1. Fe2Pd8Au [C2/m]: r2SCAN (remark: metallic, and in good metals electrons carry most of the heat) B/G 3.13, longitudinal speed of sound 4.61 km/s, transverse sound velocity 2.18 km/s, average elastic wave velocity vm 2.45 km/s, T_Debye 297 K, theoretical minimum κL 0.83 W/m-K
2. GaAu4Sb [#2]: r2SCAN (remark: metallic, and in good metals electrons carry most of the heat) B/G 7.19, longitudinal speed of sound 2.79 km/s, transverse sound velocity 0.96 km/s, average elastic wave velocity vm 1.09 km/s, T_Debye 119 K, theoretical minimum κL 0.36 W/m-K
3. Sc3Rh2Ge4 [C2/m]: r2SCAN (remark: metallic, and in good metals electrons carry most of the heat) B/G 2.12, longitudinal speed of sound 5.37 km/s, transverse sound velocity 2.89 km/s, average elastic wave velocity vm 3.23 km/s, T_Debye 370 K, theoretical minimum κL 0.92 W/m-K
4. Cu3RhY4 [#25]: r2SCAN (remark: metallic, and in good metals electrons carry most of the heat) B/G 3.22, longitudinal speed of sound 4.17 km/s, transverse sound velocity 1.95 km/s, average elastic wave velocity vm 2.20 km/s, T_Debye 236 K, theoretical minimum κL 0.58 W/m-K
5. SnIn2Mg9 [#123]: r2SCAN (remark: metallic, and in good metals electrons carry most of the heat) B/G 1.90, longitudinal speed of sound 4.68 km/s, transverse sound velocity 2.60 km/s, average elastic wave velocity vm 2.90 km/s, T_Debye 307 K, theoretical minimum κL 0.70 W/m-K
6. In6CuSr [#123]: r2SCAN (remark: metallic, and in good metals electrons carry most of the heat) B/G 2.41, longitudinal speed of sound 3.36 km/s, transverse sound velocity 1.74 km/s, average elastic wave velocity vm 1.94 km/s, T_Debye 196 K, theoretical minimum κL 0.44 W/m-K
7. Al3RuZr3Si2 [#189]: r2SCAN (remark: metallic, and in good metals electrons carry most of the heat) B/G 1.76, longitudinal speed of sound 6.73 km/s, transverse sound velocity 3.82 km/s, average elastic wave velocity vm 4.25 km/s, T_Debye 493 K, theoretical minimum κL 1.2 W/m-K
8. Mg8Zn2Sn [C2/m]: r2SCAN (remark: metallic, and in good metals electrons carry most of the heat) B/G 2.38, longitudinal speed of sound 4.64 km/s, transverse sound velocity 2.41 km/s, average elastic wave velocity vm 2.70 km/s, T_Debye 291 K, theoretical minimum κL 0.69 W/m-K
9. Ga5InMg7 [#44]: r2SCAN (remark: metallic, and in good metals electrons carry most of the heat) B/G 3.09, longitudinal speed of sound 4.17 km/s, transverse sound velocity 1.98 km/s, average elastic wave velocity vm 2.23 km/s, T_Debye 243 K, theoretical minimum κL 0.61 W/m-K
10. SnWTi2 [#123]: r2SCAN (remark: metallic, and in good metals electrons carry most of the heat) B/G 2.37, longitudinal speed of sound 5.06 km/s, transverse sound velocity 2.63 km/s, average elastic wave velocity vm 2.94 km/s, T_Debye 339 K, theoretical minimum κL 0.86 W/m-K
11. Eu3WO6(BO3) [P63]: r2SCAN B/G 1.66, longitudinal speed of sound 4.57 km/s, transverse sound velocity 2.64 km/s, average elastic wave velocity vm 2.93 km/s, T_Debye 379 K, theoretical minimum κL 1.0 W/m-K
12. GaScMnS4 [#62]: r2SCAN B/G 2.05, longitudinal speed of sound 5.86 km/s, transverse sound velocity 3.18 km/s, average elastic wave velocity vm 3.55 km/s, T_Debye 386 K, theoretical minimum κL 0.90 W/m-K
13. CrBaF5 [#19]: r2SCAN+U B/G 1.90, longitudinal speed of sound 4.18 km/s, transverse sound velocity 2.32 km/s, average elastic wave velocity vm 2.59 km/s, T_Debye 320 K, theoretical minimum κL 0.85 W/m-K
14. MnSbSe2Br [Pnma]: r2SCAN+rVV10 B/G 1.71, longitudinal speed of sound 3.50 km/s, transverse sound velocity 2.00 km/s, average elastic wave velocity vm 2.23 km/s, T_Debye 226 K, theoretical minimum κL 0.49 W/m-K
15. Ga2CrTi3C2 [#156]: r2SCAN (remark: metallic, and in good metals electrons carry most of the heat) B/G 1.24, longitudinal speed of sound 7.27 km/s, transverse sound velocity 4.53 km/s, average elastic wave velocity vm 4.99 km/s, T_Debye 631 K, theoretical minimum κL 1.6 W/m-K
16. ZnS [P3m1]: r2SCAN B/G 2.19, longitudinal speed of sound 5.52 km/s, transverse sound velocity 2.94 km/s, average elastic wave velocity vm 3.29 km/s, T_Debye 363 K, theoretical minimum κL 0.87 W/m-K; vs experimental value: ZnS (F-43m): transverse speed of sound = 2.776 km/s (295 K, Voigt-Reuss-Hill average of measured elastic constants); ZnS (phase not stated): longitudinal speed of sound = 5.51 km/s, Debye temperature = 315 K (calorimetric, low-temperature limit)
17. Ru3Fe3V2 [#160]: r2SCAN (remark: metallic, and in good metals electrons carry most of the heat) B/G 2.01, longitudinal speed of sound 6.44 km/s, transverse sound velocity 3.52 km/s, average elastic wave velocity vm 3.93 km/s, T_Debye 498 K, theoretical minimum κL 1.4 W/m-K
18. Fe5Ni6Pd [Cmmm]: r2SCAN (remark: metallic, and in good metals electrons carry most of the heat) B/G 2.43, longitudinal speed of sound 5.74 km/s, transverse sound velocity 2.96 km/s, average elastic wave velocity vm 3.31 km/s, T_Debye 437 K, theoretical minimum κL 1.3 W/m-K
19. Y4AsSe3 [#139]: r2SCAN (remark: metallic, and in good metals electrons carry most of the heat) B/G 1.83, longitudinal speed of sound 4.98 km/s, transverse sound velocity 2.80 km/s, average elastic wave velocity vm 3.12 km/s, T_Debye 322 K, theoretical minimum κL 0.71 W/m-K
20. CaMnIn4O8 [R3m]: r2SCAN+U B/G 3.42, longitudinal speed of sound 5.78 km/s, transverse sound velocity 2.65 km/s, average elastic wave velocity vm 2.99 km/s, T_Debye 372 K, theoretical minimum κL 1.1 W/m-K
21. Ag4CaAs2 [#166]: r2SCAN (remark: metallic, and in good metals electrons carry most of the heat) B/G 3.46, longitudinal speed of sound 3.59 km/s, transverse sound velocity 1.64 km/s, average elastic wave velocity vm 1.85 km/s, T_Debye 203 K, theoretical minimum κL 0.52 W/m-K
22. Gd2O2CN2 [#164]: r2SCAN B/G 4.65, longitudinal speed of sound 5.02 km/s, transverse sound velocity 2.05 km/s, average elastic wave velocity vm 2.32 km/s, T_Debye 284 K, theoretical minimum κL 0.85 W/m-K
23. Ga7PdLa2 [#99]: r2SCAN (remark: metallic, and in good metals electrons carry most of the heat) B/G 2.23, longitudinal speed of sound 4.27 km/s, transverse sound velocity 2.26 km/s, average elastic wave velocity vm 2.53 km/s, T_Debye 277 K, theoretical minimum κL 0.66 W/m-K
24. Hf2CuGe2 [C2/m]: r2SCAN (remark: metallic, and in good metals electrons carry most of the heat) B/G 1.89, longitudinal speed of sound 4.75 km/s, transverse sound velocity 2.65 km/s, average elastic wave velocity vm 2.95 km/s, T_Debye 343 K, theoretical minimum κL 0.86 W/m-K